When Mg3Pd2In (P4/mmm, no. 123) is calculated with vdW-DF3-opt1, the D(E) averaged from about 0.2 eV below to about 0.2 eV above EF is 0.336 states/eV per atom.

When CrAs2 (C2/m, no. 12) is calculated with DFT-PBEsol, the D(E) averaged from about 0.2 eV below to about 0.2 eV above EF is 0.449 states/eV per atom.

When the (100) surface of LaRhNiP2 (P4/nmm) (8.1 Å film) is calculated with DFT-HSE06, the D(E) averaged from about 0.2 eV below to about 0.2 eV above EF is 0.270 states/eV per atom.

When the (110) surface of Fe2Co2Ni (I4mm, no. 107) (d_slab = 5.2 Å) is calculated with DFT-PBEsol, the D(E) averaged from about 0.2 eV below to about 0.2 eV above EF is 1.235 states/eV per atom, the DOS spin polarization near EF is -70.05 % and the max. atomic spin moment ms is 2.908 Bohr magnetons.

When PdPtNi2Ge2 (P4mm) is calculated with rSCAN, the D(E) averaged from about 0.2 eV below to about 0.2 eV above EF is 0.182 states/eV per atom.

We ran WC on Ba3La (P4/mmm, no. 123) (remark: doubtful) and found that its D(E) averaged from about 0.2 eV below to about 0.2 eV above EF is 1.071 states/eV per atom.

When IrPdSi (F-43m, no. 216) is calculated with DFT-PBEsol, the D(E) averaged from about 0.2 eV below to about 0.2 eV above EF is 0.350 states/eV per atom, the mean magnitude of the group velocity on the Fermi surface is 8.509 10⁵ m/s, the Hill shear modulus is 84.27 GPa, the Hill-averaged Young's modulus is 225.6 GPa, the single-crystal elastic constant C11 is 419.4 GPa and the single-crystal elastic constant C12 is 139.8 GPa.

When TiW2Ir (P42/mmc, no. 131) (at the lattice parameters of TiV2Ir) is calculated with LAK, the D(E) averaged from about 0.2 eV below to about 0.2 eV above EF is 0.846 states/eV per atom.

When PdCd2 (P-3m1, no. 164) is calculated with revTPSS, the D(E) averaged from about 0.2 eV below to about 0.2 eV above EF is 0.368 states/eV per atom and the mean magnitude of the group velocity on the Fermi surface is 8.435 10⁵ m/s.

We ran r2SCAN+rVV10 on the (0001) surface of Co3Ni3Cu (P63/m, no. 176) (d_slab = 10.0 Å) and found that its D(E) averaged from about 0.2 eV below to about 0.2 eV above EF is 0.946 states/eV per atom, its DOS spin polarization near EF is -67.31 % and its max. atomic spin moment ms is 2.040 Bohr magnetons.

We ran HSEsol on a thin film exposing the (110) face of PtPdCu2 (approximately 8 Å thick, with Ag on the outermost Cu sites) and found that its D(E) averaged from about 0.2 eV below to about 0.2 eV above EF is 0.550 states/eV per atom.

We ran DFT-PBEsol on Sr2CoWO6 (Fm-3m, no. 225) and found that its D(E) averaged from about 0.2 eV below to about 0.2 eV above EF is 0.424 states/eV per atom, its DOS spin polarization near EF is -97.30 % and its max. atomic spin moment ms is 2.580 Bohr magnetons. When Sr2CoWO6 (P21/c) is measured, the ordered moment is 2.35 μB (powder, for Co, 4 K, neutron diffraction).